formula; symmetry; system; method; remark; result; observed
monoclinic molybdenum dioxide (010)/orthorhombic barium metasilicate (001); -; -; r²SCAN+rVV10; this method failed a lab check: work of separation; work of separation 0.85 J/m²; -
Cs₂PbNiCl₆; Fm3̄m, #225; -; r²SCAN+U+rVV10; -; "electron density of states mass 9.2 m_e; effective density of conduction states at 300 K 7.1e+20 per cm³; distance to the next conduction band of its spin 0.00 eV; hole mass 0.92 m_e; hole density of states mass 1.8 m_e; effective density of valence states at 300 K 6.2e+19 per cm³"; -
Mg3Zn5S5Te3; P3m1; As substituting for S (site 5 of 5), 1 in 15; r²SCAN; -; "theoretical widest gap near the Fermi level 1.169 eV; theoretical gap between filled and empty levels 0.000 eV"; -
ordered SrMg₀.₅Zn₁.₅; Imm2, #44; -; r²SCAN; -; "interband ε2 (0.5 eV) 80; interband ε2 (0.75 eV) 42; interband ε2 (1 eV) 25; interband ε2 (1.25 eV) 16; interband ε2 (1.5 eV) 9.1; interband ε2 (2 eV) 7.1"; -
YPdAg₄; R3m, #160; -; optB86b-vdW; -; energy of formation -0.30 eV per atom; -
Y₂ScMg; P4/mmm, #123; -; r²SCAN; -; "absorption of a small sphere in water (400 to 700 nm) 21 μm²/μm³; absorption of a small sphere in water (700 to 1350 nm) 7.8 μm²/μm³"; -
ordered K₀.₅Na₀.₅PbBr₃; R3, #146; +0.8% [11̄00] uniaxial strain; r²SCAN; -; "lowest optical phonon at the zone centre (negative if imaginary) 38.92 cm⁻¹; mean electronic relative permittivity 3.802; long-wavelength refractive index (mean over directions) 1.950"; -
InSiS₃; P3̄1m, #162; -; HSE; -; theoretical least direct gap 2.91 eV; -
Ca₂Zn₃Ga₄Al; P4̄m2, #115; Ge substituting for Al, 1 out of 4; r²SCAN; -; "lattice constant a 4.134 Å; lattice constant c 11.07 Å; mean distance from the doped site to its 8 nearest neighbours 2.795 Å; change in volume per atom 0.345 %"; -
TiTaNb₂C₄; P2/m, #10; -; r²SCAN; -; "wavelength (dip in reflectance) 490 nm; reflectance (dip in reflectance) 33 %"; -
ScCu4Zn; F-43m; -; OFR2; -; energy of formation -0.23 eV per atom; -
cubic lithium bromide (110)/hexagonal calcium monophosphide (101̄0), fit 2; -; -; r²SCAN+rVV10 with HSE06 band edges; -; "valence offset (film less substrate) -2.76 eV; conduction offset (film less substrate) 2.34 eV"; -
Sc2HfTaC4; P2/m; -; r²SCAN; -; "states at Fermi level with spin-orbit coupling 0.31 per eV per atom; cohesive energy with spin-orbit coupling 7.29 eV/atom"; -
Ca₂CuZn; P4/mmm, #123; -; r²SCAN; -; states at the Fermi level 0.74 per eV per atom; -
Na₅CuO₄; C2/m, #12; -; GW (G0W0@HSE06); -; theoretical band gap 3.59 eV; -
rock-salt gallium monophosphide; -; -; HSE; -; volume 16.7 Å³ per atom; GaP (F-43m): volume 20.24 Å³/atom (diffraction)
Sn2GeSi5; P3m1; -0.8% biaxial strain in the (0001) plane; HISS+SOC; doubtful; theoretical smallest direct gap 0.516 eV; -
PrNi₅; P6/mmm, #191; -; r²SCAN0; "in its own antiferromagnetic order; 4f moments left out"; net moment 0.00 μB per atom; -
langasite-type strontium niobium gallium silicate; -; -; r²SCAN; -; "field gradient Vzz (Sr) 2.65 ×10²¹ V/m²; field gradient's asymmetry (Sr) 0.59; quadrupole coupling size (Sr) 19.6 MHz; highest NQR line (Sr) 3.17 MHz; field gradient Vzz (Ga) -6.05 ×10²¹ V/m²; field gradient's asymmetry (Ga) 0.02"; -
cubic antiperovskite Ca₃PN; -; -; HSE06 with spin–orbit coupling; -; undoped conductivity over relaxation time (900 K) 0.00030 ×10¹⁸ per Ω m s; -
K₂Pt₂Ge; P3̄m1, #164; -; optB86b-vdW; -; net moment 0.00 μB per atom; -
C26H18N4Ni; Cmc21; -; TASK; -; theoretical smallest direct gap 1.719 eV; -
TaCoCu₂Al₄; P4/mmm, #123; -; GGA-PBEsol; -; "density of states within about 0.2 eV of the Fermi level 0.584 states/eV per atom; spin polarisation near the Fermi level -10.89 %"; -
Mg4Pt2GaGe; P-6m2; -; GGA-PBEsol; -; volume 17.5 Å³ per atom; -
Zr₆B₃N₂; C2/m, #12; -; r²SCAN; -; mean distance from Zr to its 5 nearest neighbours 2.374 Å; -
Ga2GeTe; I-42d; -; HSE06 with spin–orbit coupling; -; "undoped Seebeck coefficient (a, 600 K) -536 μV/K; undoped Seebeck coefficient (a, 900 K) -363 μV/K; undoped Seebeck coefficient (c, 600 K) -547 μV/K; undoped Seebeck coefficient (c, 900 K) -364 μV/K"; -
Mg₂Pt₉Ga; P4/mmm, #123; -; r²SCAN; -; "interband ε2 (0.5 eV) 59; interband ε2 (0.75 eV) 52; interband ε2 (1 eV) 35; interband ε2 (1.25 eV) 31; interband ε2 (1.5 eV) 30; interband ε2 (2 eV) 27"; -
ErFe₆Ge₆ (202̄1); P6/mmm, #191; -; r²SCAN; -; surface energy 1.44 J/m²; -
TiWPtAl₃; Amm2, #38; -3% strain along the [010] axis, no transverse cell relaxation; GGA-PBEsol; -; lowest optical phonon at the zone centre (negative if imaginary) 116.0 cm⁻¹; -
PdH6C4O4; P21/m; -; r²SCAN with spin–orbit coupling; -; "valence spin splitting 0.00 meV; valence spin splitting coefficient α 0.00 eV Å; conduction spin splitting 0.00 meV; conduction spin splitting coefficient α 0.00 eV Å"; -
NbRh₂Ir; P4/mmm, #123; -; r²SCAN; -; "nearest neighbours (Nb–Ir) 2.73 Å; nearest neighbours (Rh–Rh) 2.73 Å"; -
Ba₅P₂O₂; Ima2, #46; P vacancy; r²SCAN+rVV10 with HSE06 band edges; further charges may be stable; emission width at 300 K (hole capture at charge +1) 0.33 eV; -